DFT results

Heusler ScPd2Al (Fm-3m, #225); PBEsol; lowest optical phonon at the zone centre (negative if imaginary): 101.0 cm⁻¹; mean linear thermal expansion coefficient at 300 K: 13.18 10⁻⁶/K; mean Grüneisen parameter at 300 K: 2.286; heat capacity at constant pressure at 300 K: 97.72 J/(mol K); entropy at 298.15 K: 140.12 J/(mol K)
β-SrCN2; PBEsol; lowest optical phonon at the zone centre (negative if imaginary): 202.9 cm⁻¹; mean linear thermal expansion coefficient at 300 K: 8.116 10⁻⁶/K; thermal expansion coefficient across the c axis at 300 K: 12.91 10⁻⁶/K; thermal expansion coefficient along the c axis at 300 K: -1.465 10⁻⁶/K; mean Grüneisen parameter at 300 K: 0.842; heat capacity at constant pressure at 300 K: 70.88 J/(mol K)
Ta2VN3 (P-6m2, #187); PBEsol; lowest optical phonon at the zone centre (negative if imaginary): 133.6 cm⁻¹; mean linear thermal expansion coefficient at 300 K: 4.446 10⁻⁶/K; thermal expansion coefficient across the c axis at 300 K: 4.756 10⁻⁶/K; thermal expansion coefficient along the c axis at 300 K: 3.826 10⁻⁶/K; mean Grüneisen parameter at 300 K: 1.556; heat capacity at constant pressure at 300 K: 109.44 J/(mol K)
Ru3Ni (P-6m2); PBEsol; lowest optical phonon at the zone centre (negative if imaginary): 131.1 cm⁻¹; mean linear thermal expansion coefficient at 300 K: 6.753 10⁻⁶/K; thermal expansion coefficient across the c axis at 300 K: 6.380 10⁻⁶/K; thermal expansion coefficient along the c axis at 300 K: 7.500 10⁻⁶/K; mean Grüneisen parameter at 300 K: 2.015; heat capacity at constant pressure at 300 K: 95.88 J/(mol K)
Cr3Sn (Pm-3n, #223); PET-OMAD-S (machine-learned potential); lowest optical phonon at the zone centre (negative if imaginary): 105.1 cm⁻¹; mean linear thermal expansion coefficient at 300 K: 8.967 10⁻⁶/K; mean Grüneisen parameter at 300 K: 2.024; heat capacity at constant pressure at 300 K: 91.72 J/(mol K); entropy at 298.15 K: 104.20 J/(mol K)
L12 Ni3Sn (Pm-3m); PBEsol; lowest optical phonon at the zone centre (negative if imaginary): 146.3 cm⁻¹; mean linear thermal expansion coefficient at 300 K: 11.73 10⁻⁶/K; mean Grüneisen parameter at 300 K: 2.103; heat capacity at constant pressure at 300 K: 97.08 J/(mol K); entropy at 298.15 K: 124.36 J/(mol K); vs measured: Ni3Sn (P63/mmc): heat capacity 23.84 cal/(mol K) (300 K); Ni3Sn (β'): standard entropy 131.4 J/(mol K) (298 K)
CdAu3 (Pm-3m); PET-OMAD-S (machine-learned potential); lowest optical phonon at the zone centre (negative if imaginary): 71.08 cm⁻¹; mean linear thermal expansion coefficient at 300 K: 17.11 10⁻⁶/K; mean Grüneisen parameter at 300 K: 2.887; heat capacity at constant pressure at 300 K: 102.44 J/(mol K); entropy at 298.15 K: 196.04 J/(mol K)
CaCd2As2 (P-3m1, #164); PET-OMAD-S (machine-learned potential); lowest optical phonon at the zone centre (negative if imaginary): 64.95 cm⁻¹; mean linear thermal expansion coefficient at 300 K: 15.34 10⁻⁶/K; thermal expansion coefficient across the c axis at 300 K: 12.01 10⁻⁶/K; thermal expansion coefficient along the c axis at 300 K: 22.00 10⁻⁶/K; mean Grüneisen parameter at 300 K: 1.420; heat capacity at constant pressure at 300 K: 122.80 J/(mol K)
layered LiRhO2; PBEsol; lowest optical phonon at the zone centre (negative if imaginary): 148.9 cm⁻¹; mean linear thermal expansion coefficient at 300 K: 15.78 10⁻⁶/K; thermal expansion coefficient across the c axis at 300 K: 10.37 10⁻⁶/K; thermal expansion coefficient along the c axis at 300 K: 26.62 10⁻⁶/K; mean Grüneisen parameter at 300 K: 1.723; heat capacity at constant pressure at 300 K: 79.28 J/(mol K)
L12 LaTl3 (Pm-3m, #221); PET-OMAD-S (machine-learned potential); lowest optical phonon at the zone centre (negative if imaginary): 55.32 cm⁻¹; mean linear thermal expansion coefficient at 300 K: 24.70 10⁻⁶/K; mean Grüneisen parameter at 300 K: 2.382; heat capacity at constant pressure at 300 K: 104.08 J/(mol K); entropy at 298.15 K: 224.04 J/(mol K)
LaOs2Si2 (I4/mmm, #139); PET-OMAD-S (machine-learned potential); lowest optical phonon at the zone centre (negative if imaginary): 102.5 cm⁻¹; mean linear thermal expansion coefficient at 300 K: 7.145 10⁻⁶/K; mean Grüneisen parameter at 300 K: 1.376; heat capacity at constant pressure at 300 K: 113.20 J/(mol K); entropy at 298.15 K: 154.45 J/(mol K)
GaAlP2 (P-4m2); PET-OMAD-S (machine-learned potential); lowest optical phonon at the zone centre (negative if imaginary): 113.5 cm⁻¹; mean linear thermal expansion coefficient at 300 K: 3.696 10⁻⁶/K; mean Grüneisen parameter at 300 K: 0.511; heat capacity at constant pressure at 300 K: 85.52 J/(mol K); entropy at 298.15 K: 97.72 J/(mol K)
ScNi2 (Fd-3m, #227); PBEsol; lowest optical phonon at the zone centre (negative if imaginary): 110.9 cm⁻¹; mean linear thermal expansion coefficient at 300 K: 10.88 10⁻⁶/K; mean Grüneisen parameter at 300 K: 1.728; heat capacity at constant pressure at 300 K: 72.06 J/(mol K); entropy at 298.15 K: 89.55 J/(mol K)
hcp Lu; PET-OMAD-S (machine-learned potential); lowest optical phonon at the zone centre (negative if imaginary): 65.85 cm⁻¹; mean linear thermal expansion coefficient at 300 K: 9.966 10⁻⁶/K; thermal expansion coefficient across the c axis at 300 K: 8.380 10⁻⁶/K; thermal expansion coefficient along the c axis at 300 K: 13.14 10⁻⁶/K; mean Grüneisen parameter at 300 K: 0.941; heat capacity at constant pressure at 300 K: 24.80 J/(mol K); vs measured: linear thermal expansion coefficient 9.9 10⁻⁶/K (hcp, 298 K), linear thermal expansion coefficient 4.8 10⁻⁶/K (A3 (hP2), single crystal, in the basal plane, 297 K), linear thermal expansion coefficient 20 10⁻⁶/K (A3 (hP2), single crystal, along c, 297 K), Grüneisen parameter 1.15 (hcp), heat capacity 26.2 J/(mol K) (hexagonal)
LaNi2P2 (I4/mmm, #139); PET-OMAD-S (machine-learned potential); lowest optical phonon at the zone centre (negative if imaginary): 78.21 cm⁻¹; mean linear thermal expansion coefficient at 300 K: 17.78 10⁻⁶/K; mean Grüneisen parameter at 300 K: 2.356; heat capacity at constant pressure at 300 K: 119.35 J/(mol K); entropy at 298.15 K: 155.80 J/(mol K)
ZrTaC2 (P4/mmm, #123); PET-OMAD-S (machine-learned potential); lowest optical phonon at the zone centre (negative if imaginary): 188.1 cm⁻¹; mean linear thermal expansion coefficient at 300 K: 5.871 10⁻⁶/K; thermal expansion coefficient across the c axis at 300 K: 5.996 10⁻⁶/K; thermal expansion coefficient along the c axis at 300 K: 5.621 10⁻⁶/K; mean Grüneisen parameter at 300 K: 1.757; heat capacity at constant pressure at 300 K: 74.60 J/(mol K)
P-Ti3AlC; PBEsol; lowest optical phonon at the zone centre (negative if imaginary): 226.4 cm⁻¹; mean linear thermal expansion coefficient at 300 K: 6.141 10⁻⁶/K; mean Grüneisen parameter at 300 K: 1.243; heat capacity at constant pressure at 300 K: 103.90 J/(mol K); entropy at 298.15 K: 107.90 J/(mol K)
tetragonal CrB; PET-OMAD-S (machine-learned potential); lowest optical phonon at the zone centre (negative if imaginary): 184.8 cm⁻¹; mean linear thermal expansion coefficient at 300 K: 5.988 10⁻⁶/K; mean Grüneisen parameter at 300 K: 1.438; heat capacity at constant pressure at 300 K: 34.10 J/(mol K); entropy at 298.15 K: 26.98 J/(mol K); vs measured: CrB (Cmcm): linear thermal expansion coefficient 12.3 10⁻⁶/K (300 to 1300 K), heat capacity 35.9 J/(mol K) (polycrystal, 298.16 K, drop calorimetry), standard entropy 24.1 J/(mol K) (298 K)
CdHgS2 (P-4m2); PBEsol; lowest optical phonon at the zone centre (negative if imaginary): 34.14 cm⁻¹; mean Grüneisen parameter at 300 K: 0.357; heat capacity at constant pressure at 300 K: 93.32 J/(mol K); entropy at 298.15 K: 160.12 J/(mol K)
Cr3Si-type V3As; PBEsol; lowest optical phonon at the zone centre (negative if imaginary): 158.2 cm⁻¹; mean linear thermal expansion coefficient at 300 K: 7.440 10⁻⁶/K; mean Grüneisen parameter at 300 K: 1.647; heat capacity at constant pressure at 300 K: 90.12 J/(mol K); entropy at 298.15 K: 95.00 J/(mol K)
LiGaSe2 (I-42d); PBEsol; lowest optical phonon at the zone centre (negative if imaginary): 66.58 cm⁻¹; mean electronic relative permittivity: 5.986; mean linear thermal expansion coefficient at 300 K: 9.829 10⁻⁶/K; mean Grüneisen parameter at 300 K: 0.692; heat capacity at constant pressure at 300 K: 91.68 J/(mol K); entropy at 298.15 K: 132.00 J/(mol K); vs measured: LiGaSe2 (Pna21): heat capacity 96.2 J/(mol K) (295 K, calorimetry)
wurtzite BeO (P63mc); PET-OMAD-S (machine-learned potential); lowest optical phonon at the zone centre (negative if imaginary): 299.5 cm⁻¹; mean linear thermal expansion coefficient at 300 K: 5.045 10⁻⁶/K; thermal expansion coefficient across the c axis at 300 K: 5.854 10⁻⁶/K; thermal expansion coefficient along the c axis at 300 K: 3.426 10⁻⁶/K; mean Grüneisen parameter at 300 K: 0.995; heat capacity at constant pressure at 300 K: 26.50 J/(mol K); vs measured: linear thermal expansion coefficient 8 10⁻⁶/K (ceramic, typical value), linear thermal expansion coefficient 8.5 10⁻⁶/K (hexagonal, single crystal, in the basal plane, 293 to 1073 K), linear thermal expansion coefficient 6.7 10⁻⁶/K (along c, 301 to 747 K), Grüneisen parameter 1.27, heat capacity 25.76 J/(mol K) (300 K)
cubic SrF2 (Fm-3m, #225); PBEsol; lowest optical phonon at the zone centre (negative if imaginary): 213.0 cm⁻¹; entropy at 298.15 K: 82.59 J/(mol K); vs measured: standard entropy 82.13 J/(mol K) (298 K)
Ti3BPb (Pm-3m, #221); PET-OMAD-S (machine-learned potential); lowest optical phonon at the zone centre (negative if imaginary): 129.4 cm⁻¹; mean linear thermal expansion coefficient at 300 K: 6.018 10⁻⁶/K; mean Grüneisen parameter at 300 K: 1.019; heat capacity at constant pressure at 300 K: 106.35 J/(mol K); entropy at 298.15 K: 135.30 J/(mol K)
hcp Sc (P6_3/mmc, #194); PBEsol; lowest optical phonon at the zone centre (negative if imaginary): 135.6 cm⁻¹; mean linear thermal expansion coefficient at 300 K: 8.889 10⁻⁶/K; mean Grüneisen parameter at 300 K: 0.872; heat capacity at constant pressure at 300 K: 25.10 J/(mol K); entropy at 298.15 K: 34.02 J/(mol K); vs measured: linear thermal expansion coefficient 10.2 10⁻⁶/K (α, polycrystal, 298 K), Grüneisen parameter 1.16 (hcp (α), 298 K), heat capacity 6.09 cal/(mol K) (close-packed hexagonal), standard entropy 8.28 cal/(mol K) (α, 298 K)
cubic CoSe2; PBEsol; lowest optical phonon at the zone centre (negative if imaginary): 103.0 cm⁻¹; mean linear thermal expansion coefficient at 300 K: 10.16 10⁻⁶/K; mean Grüneisen parameter at 300 K: 1.570; heat capacity at constant pressure at 300 K: 72.33 J/(mol K); entropy at 298.15 K: 90.51 J/(mol K); vs measured: heat capacity 75.6 J/(mol K) (298 K, slightly extrapolated from data up to 282 K, read from graph), standard entropy 97.2 J/(mol K) (298 K, slightly extrapolated from data up to 282 K, read from graph)
In2AlAs3 (Imm2); PET-OMAD-S (machine-learned potential); lowest optical phonon at the zone centre (negative if imaginary): 49.65 cm⁻¹; mean linear thermal expansion coefficient at 300 K: 4.861 10⁻⁶/K; mean Grüneisen parameter at 300 K: 0.570; heat capacity at constant pressure at 300 K: 140.16 J/(mol K); entropy at 298.15 K: 215.76 J/(mol K)
WC-type HfS (P-6m2, #187); PET-OMAD-S (machine-learned potential); lowest optical phonon at the zone centre (negative if imaginary): 318.8 cm⁻¹; mean linear thermal expansion coefficient at 300 K: 7.053 10⁻⁶/K; mean Grüneisen parameter at 300 K: 1.490; heat capacity at constant pressure at 300 K: 44.96 J/(mol K); entropy at 298.15 K: 53.88 J/(mol K)
NaYS2 (R-3m, #166); PET-OMAD-S (machine-learned potential); lowest optical phonon at the zone centre (negative if imaginary): 125.5 cm⁻¹; mean linear thermal expansion coefficient at 300 K: 23.62 10⁻⁶/K; thermal expansion coefficient across the c axis at 300 K: 10.40 10⁻⁶/K; thermal expansion coefficient along the c axis at 300 K: 50.05 10⁻⁶/K; mean Grüneisen parameter at 300 K: 1.936; heat capacity at constant pressure at 300 K: 96.84 J/(mol K)
scheelite-type CaMoO4; PBEsol; lowest optical phonon at the zone centre (negative if imaginary): 103.0 cm⁻¹; mean linear thermal expansion coefficient at 300 K: 12.49 10⁻⁶/K; mean Grüneisen parameter at 300 K: 1.246; heat capacity at constant pressure at 300 K: 115.14 J/(mol K); entropy at 298.15 K: 123.12 J/(mol K); vs measured: linear thermal expansion coefficient 15.9 10⁻⁶/K (scheelite, polycrystal, 298 to 1123 K, dilatometry), Grüneisen parameter 0.884 (293 K, Hill average from single-crystal elastic constants), heat capacity 114.3 J/(mol K) (298.15 K, low-temperature calorimetry), standard entropy 29.3 cal/(mol K) (298 K)
CaTl3 (Pm-3m, #221); PBEsol; lowest optical phonon at the zone centre (negative if imaginary): 52.25 cm⁻¹; mean linear thermal expansion coefficient at 300 K: 27.80 10⁻⁶/K; mean Grüneisen parameter at 300 K: 2.128; heat capacity at constant pressure at 300 K: 105.20 J/(mol K); entropy at 298.15 K: 219.72 J/(mol K)
LaScO3 (P-6m2); PBEsol; lowest optical phonon at the zone centre (negative if imaginary): 109.1 cm⁻¹; mean linear thermal expansion coefficient at 300 K: 8.122 10⁻⁶/K; thermal expansion coefficient across the c axis at 300 K: 8.042 10⁻⁶/K; thermal expansion coefficient along the c axis at 300 K: 8.282 10⁻⁶/K; mean Grüneisen parameter at 300 K: 1.476; heat capacity at constant pressure at 300 K: 104.60 J/(mol K)